First-principles data

- Sr$_{2}$BiCmO$_{6}$ (No. 14): DFT-r2SCAN electron DOS mass m$_{de}$ 0.56 m_e, conduction band effective density of states N$_{c}$ at 300 K 1.1e+19 cm^-3, gap to the next-higher conduction band in the same spin channel 0.04 eV, hole mass 2.3 m_e, density-of-states mass m$_{d}$* for holes 3.8 m_e, effective density of states for holes at T = 300 K 1.9e+20 cm^-3
- intermetallic V$_{2}$Ir$_{3}$Al (No. 123): DFT-HSE06 (remark: doubtful: it includes the strain energy of another functional's geometry) formation enthalpy -0.77 eV/atom
- intermetallic LiPt$_{7}$ (No. 225): DFT-r2SCAN real permittivity ε′ at 633 nm -24, imaginary permittivity ε″ at 633 nm 20
- Fm-3m NiSi2(111) on P63/mmc Hf(0001): r2SCAN+rVV10 work of separation (WoS) 3.81 J/m², shortest interfacial contact distance 2.55 Å, contact potential difference (CPD) -0.160 eV
- hexagonal perovskite Ba$_{5}$Ta$_{4}$O$_{15}$: MS2 cell volume per atom 14.3 Å³/atom; vs experiment: volume 14.23 Å³/atom (diffraction)
- intermetallic IrRh$_{2}$Pt (No. 166): mBEEF electronic density of states near the Fermi level (within about 0.2 eV) 1.197 states/eV per atom, Fermi-surface average of v$_{F}$ 4.815 10⁵ m/s
- Ti3ZnN (Pm-3m): DFT-r2SCAN ħω_p (intraband, unscreened) 3.13 eV, lowest plasmon energy ħω_pl 15.37 eV, total solar absorptance of an opaque surface 47 %, T$_{vis}$ of a 10 nm film 20 %, mean imaginary dielectric constant ε₂ due to interband transitions at wavelengths of 800 to 2500 nm 23
- Sc3C (Immm): DFT-r2SCAN compression modulus 75 GPa
- Ca$_{3}$MgTe$_{4}$ (calcium magnesium telluride) (No. 65): r2SCAN shifted to the HSE06 gap + SOC long-wavelength index of refraction 2.50, high-frequency relative permittivity 6.26, optical constant n at 589 nm 2.70, Δn (long-wavelength limit) 0.006, Δn at 589 nm 0.015, photon energy at which the direct absorption coefficient reaches 1 μm⁻¹ 2.69 eV
- ScRhF$_{6}$ (scandium rhodium fluoride) (No. 148), $\mathrm{Rh_{i}}$ defect: DD-RSH-CAM (remark: further charges may be stable) trap level E$_{t}$ − E$_{v}$ (3+/2+) 1.98 eV, trap depth E$_{c}$ − E$_{t}$ (3+/2+) 6.23 eV, trap level E$_{t}$ − E$_{v}$ (2+/1+) 3.67 eV, trap depth E$_{c}$ − E$_{t}$ (2+/1+) 4.54 eV, trap level E$_{t}$ − E$_{v}$ (1+/0) 5.82 eV, trap depth E$_{c}$ − E$_{t}$ (1+/0) 2.39 eV
- Fe3Co4Ga (P4/mmm), (101) surface, ending in half a plane of Fe over 2 Co: DFT-r2SCAN work function φ 4.09 eV
- ilmenite-type TlSbO$_{3}$ (No. 148): r2SCAN+rVV10 elastic constant C$_{11}$ 155 GPa, elastic constant C$_{12}$ 71.5 GPa, elastic constant C$_{13}$ 17.9 GPa, elastic constant C$_{33}$ 26.4 GPa, elastic constant C$_{44}$ 18.0 GPa, elastic constant C$_{14}$ 3.9 GPa
- CaFeNiSi$_{2}$ (calcium iron nickel silicide) (No. 119): DFT-r2SCAN (remark: metallic, and in good metals electrons carry most of the heat) ratio of bulk modulus to shear modulus 1.58, longitudinal sound velocity v$_{L}$ 6.28 km/s, transverse elastic wave velocity v$_{t}$ 3.68 km/s, mean sound velocity v$_{m}$ 4.08 km/s, Debye temperature 488 K, theoretical minimum κ$_{L}$ 1.2 W m⁻¹ K⁻¹
- C15H14N4O4 (P-1): r2SCAN+rVV10 shifted to the HSE06 gap long-wavelength index of refraction 1.92, high-frequency relative permittivity 3.68, optical constant n at 589 nm 2.09, Δn (long-wavelength limit) 0.575, Δn at 589 nm 0.822, photon energy at which the direct absorption coefficient reaches 1 μm⁻¹ 2.61 eV
- BaTa$_{2}$O$_{6}$ (barium tantalum oxide) (No. 12), at 600 K: DFT-r2SCAN median v$_{g}$ of heat-carrying phonons along the direction of lowest κ 1.5 km/s, median phonon lifetime (heat-carrying modes, minimum-κ direction) 6.8 ps
- PtNb$_{8}$S$_{20}$ (platinum niobium sulfide) (No. 12): DFT-HSE06 maximum absolute site-projected moment within Nb spheres 0.35 Bohr magnetons